{"formula": "monoclinic Ba₂CoO₄", "sg": "P2₁/c, no. 14", "xc": "r2SCAN+U", "E_above_hull [meV/atom]": 0.0, "mass density [g/cm3]": 5.56}
{"formula": "NbPo2H", "sg": "R3m", "case": "sheet, 2 layers", "xc": "HSE06+D3", "surface ionization potential (IP) [eV]": 4.53}
{"formula": "triclinic C₁₀H₁₂N₂O₈S₂", "sg": "P1̄, no. 2", "case": "at 2 GPa", "xc": "r2SCAN+D3(BJ)", "longest H–neighbour distance in the first coordination sphere [Å]": 1.080, "(V − V0)/V0 [%]": -8.821}
{"formula": "triclinic C₃H₁₅Mo₃N₃S₄", "sg": "P1̄, no. 2", "xc": "r2SCAN+rVV10", "mean net atomic charge of N from Bader analysis [e]": -1.14, "mean net atomic charge of H from Bader analysis [e]": 0.18, "mean net atomic charge of Mo from Bader analysis [e]": 1.14, "mean net atomic charge of C from Bader analysis [e]": 0.30, "mean net atomic charge of S from Bader analysis [e]": -0.91}
{"formula": "tetragonal Zr₂Pd₃Zn", "sg": "P4mm, no. 99", "xc": "DFT (r2SCAN)", "shear modulus [GPa]": 47.3, "modulus of elasticity in tension [GPa]": 128, "Poisson's ratio": 0.36, "mass density [g/cm3]": 9.16, "modulus of hydrostatic compression [GPa]": 149, "A^U": 2.5}
{"formula": "trigonal BaMnP₂S₈", "sg": "P3̄, no. 147", "xc": "DFT (r2SCAN)", "u_rms,∥c(S, 298 K) [Å]": 0.117, "root-mean-square displacement of sulfur perpendicular to the c axis at 298 K [Å]": 0.102}
{"formula": "crystalline HfC–a-HfSiO₄ interface, with 2 O/nm² at the interface", "xc": "r2SCAN with HSE06 band edges", "remark": "a learned potential made the glass; doubtful", "p-type Schottky barrier height [eV]": 3.301}
{"formula": "α-bismuth trioxide", "case": "on the r2SCAN structure", "xc": "RPA", "formation enthalpy [eV/atom]": -1.30, "observed": "formation enthalpy = -570.7 kJ/mol (298 K, Kubaschewski thermochemical tables)"}
{"formula": "K3Pu3SbS8", "sg": "R-3m", "xc": "r2SCAN+rVV10", "computed VBM-to-CBM gap of the insulating spin channel [eV]": 2.15}
{"formula": "orthorhombic Sc₂CuZn₃", "sg": "Pmm2, no. 25", "xc": "DFT (r2SCAN)", "44 component of the elastic stiffness tensor in Voigt notation [GPa]": 66.1, "55 component of the elastic stiffness tensor in Voigt notation [GPa]": 43.1, "66 component of the elastic stiffness tensor in Voigt notation [GPa]": 44.8}
{"formula": "L21 TiCu₂Al", "case": "Cr substituting for Cu (Cr_Cu), 1 in 16", "xc": "DFT-PBEsol", "substitution energy E_sub [eV]": 0.65}
{"formula": "hexagonal HfNbCAl", "sg": "P6₃mc, no. 186", "xc": "PBEsol+DMFT", "largest local d moment surviving at long times in the paramagnet [μB]": 0.000, "instantaneous d-shell moment (maximum over sites) [μB]": 1.693, "m*/m_band": 1.039}
{"formula": "orthorhombic Ti₃Ga", "sg": "Pmmn, no. 59", "xc": "DFT-PBEsol", "resistivity ρ at 300 K [μΩ-cm]": 72.4}
{"formula": "tetragonal Pd₂Ge", "sg": "I4/mmm, no. 139", "xc": "r2SCAN+SOC", "mean atomic volume [Å3/atom]": 16.4}
{"formula": "tetragonal Sc₂HfIn₃", "sg": "P4/mmm, no. 123", "xc": "DFT-PBEsol", "density of states within about 0.2 eV of the Fermi energy [states/eV per atom]": 0.952, "Hill-averaged shear modulus GH [GPa]": 47.27, "VRH-averaged elastic modulus E [GPa]": 119.5, "single-crystal elastic constant C11 [GPa]": 131.9, "single-crystal elastic constant C12 [GPa]": 47.36, "single-crystal elastic constant C13 [GPa]": 69.65}
{"formula": "gamma-LiV₂O₅", "xc": "a test of r2SCAN+U's magnetic order (no splitting calculated)", "HSE06-calculated average altermagnetic (AM) splitting of opposite-spin bands [eV]": 0.000}
{"formula": "monoclinic Ba₂Pd₆AlSn", "sg": "C2/m, no. 12", "xc": "DFT (r2SCAN)", "400–700 nm absorption cross section per volume of a sphere in water in the small-particle limit [μm²/μm³]": 19, "700–1350 nm absorption cross section per volume of a sphere in water in the small-particle limit [μm²/μm³]": 6.5}
{"formula": "monoclinic neodymium hydroxychloride (Nd(OH)₂Cl)", "sg": "P2₁/m, no. 11", "xc": "DFT (r2SCAN)", "high-frequency relative permittivity": 3.36, "ionic permittivity": 6.07, "refractive index (RI)": 1.83, "birefringence magnitude": 0.036, "electronic zero-frequency reflectivity R(0)": 0.086, "optical polarizability [Å³ per formula unit]": 8.02}
{"formula": "tetragonal CuPdOSe", "sg": "P4/nmm, no. 129", "xc": "DFT (r2SCAN)", "partial DOS of Cu 3d states at EF per eV and Cu atom": 0.25, "partial DOS of Pd 4d states at EF per eV and Pd atom": 0.34, "partial DOS of O 2p states at EF per eV and O atom": 0.28, "partial DOS of Se 4p states at EF per eV and Se atom": 0.37}
{"formula": "trigonal Ba₃MgRe₂O₉", "sg": "P3̄m1, no. 164", "xc": "DFT (r2SCAN)", "computed bandgap [eV]": 0.12}
{"formula": "monoclinic MgAu₂HF₁₁", "sg": "P2₁/c, no. 14", "xc": "r2SCAN+rVV10", "density-of-states mass md* for holes [mₑ]": 10, "effective DOS Nv (T = 300 K) [cm^-3]": 8.1e+20, "energy separation between the two highest valence bands [eV]": 0.00}
{"formula": "monoclinic Li₅NbO₅", "sg": "C2/m, no. 12", "xc": "vdW-DF2", "mean atomic volume [Å3/atom]": 10.2}
{"formula": "tetragonal Mg₂HgCdSe₄", "sg": "I4̄2m, no. 121", "xc": "r2SCAN+rVV10", "hole effective mass mh* in the (001) plane [mₑ]": 0.83, "hole mass parallel to the c-axis [mₑ]": 1.1}
{"formula": "ZnVO3", "sg": "P-1", "xc": "r2SCAN+U", "formation enthalpy [eV/atom]": -2.07}
{"formula": "PdAl", "sg": "P213", "xc": "hybrid DFT (HSE06)", "density of states within about 0.4 eV of the Fermi energy [states/eV per atom]": 0.232}
{"formula": "trigonal GeSi₂", "sg": "P3̄m1, no. 164", "xc": "GFN1-xTB (tight binding)", "mean atomic volume [Å3/atom]": 22.7}
{"formula": "orthorhombic calcium zirconium oxide", "xc": "rVV10", "formation enthalpy [eV/atom]": -3.54, "observed": "formation enthalpy = -1766.9 kJ/mol (perovskite, 298.15 K)"}
{"formula": "tetragonal ErPaV₂O₈", "sg": "I4̄, no. 82", "xc": "r2SCAN shifted to the HSE06 gap", "remark": "4f levels left out", "computed energy difference ΔE (absorption onset minus band gap) [eV]": 0.16, "energy at which direct absorption first reaches 10 per micrometre [eV]": 2.43, "coefficient of direct absorption for 589 nm light [per μm]": 0.00, "theoretical maximum power conversion efficiency of a 0.5 μm thick solar cell from direct absorption [%]": 13.9}
{"formula": "tetragonal WPt₆Cu", "sg": "P4/mmm, no. 123", "case": "Co substituting for Pt (Co_Pt) (next to 4 Cu and 8 Pt), 1 in 24", "xc": "DFT-PBEsol", "substitution energy E_sub [eV]": 0.60}
{"formula": "Ca2NiIr", "sg": "R3m", "xc": "r2SCAN+rVV10", "total DOS at the Fermi energy calculated with SOC [per eV per atom]": 0.94, "cohesive energy with SOC [eV/atom]": 4.24}
{"formula": "rhombohedral CuAl₆", "sg": "R3̄, no. 148", "xc": "WC", "mean atomic volume [Å3/atom]": 15.5}
{"formula": "Fd-3m Si(100) on P4/nmm SnO(001)", "xc": "r2SCAN+rVV10", "ideal work of separation (W_sep) [J/m^2]": 1.42, "shortest film–substrate distance [Å]": 2.57, "interface dipole Δ [eV]": 0.93}